Calculated properties

Q: What does PBEsol+DMFT give for TaVSi (tantalum vanadium silicide) (space group P6̄2m, No. 189)?
A: The electronic heat capacity coefficient is 13.317 mJ/(mol K²).

Q: What does r²SCAN give for intermetallic Mg₅Cu₃ (space group P4/mmm, No. 123)?
A: The E_above_hull is 48 meV per atom, the cohesive energy E_c is 2.58 eV/atom, the density of states at the Fermi level is 0.27 per eV per atom, the Sommerfeld parameter γ from the bare DOS at E_F is 5.04 mJ/(mol K²) and the density is 3.83 g/cm3.

Q: What does r²SCAN give for KCaP₃O₉ (space group P6̄c2, No. 188)?
A: The constant-volume heat capacity (Cv, 50 K) is 53 J/(mol K), the constant-volume heat capacity (Cv, 100 K) is 108 J/(mol K), the constant-volume heat capacity (Cv, 200 K) is 182 J/(mol K), the constant-volume heat capacity (Cv, 298 K) is 228 J/(mol K), the constant-volume heat capacity (Cv, 600 K) is 300 J/(mol K) and the constant-volume heat capacity (Cv, 1000 K) is 328 J/(mol K).

Q: What does r²SCAN give for La₃Ni₂B₂N₃ (space group I4/mmm, No. 139)?
A: The 300 K volume is 14.23 Å³ per atom, the density ρ at T = 300 K is 6.97 g/cm3, the static-lattice bulk modulus is 151 GPa, the bulk modulus K at T = 0 K is 148 GPa, the bulk modulus K at T = 300 K is 144 GPa and the constant-pressure heat capacity at 300 K is 213 J/(mol K).
In experiments on it, the volume is 14.30 Å³/atom (diffraction) and the density is 6.942 g/cm³ (tetragonal, calculated from X-ray cell).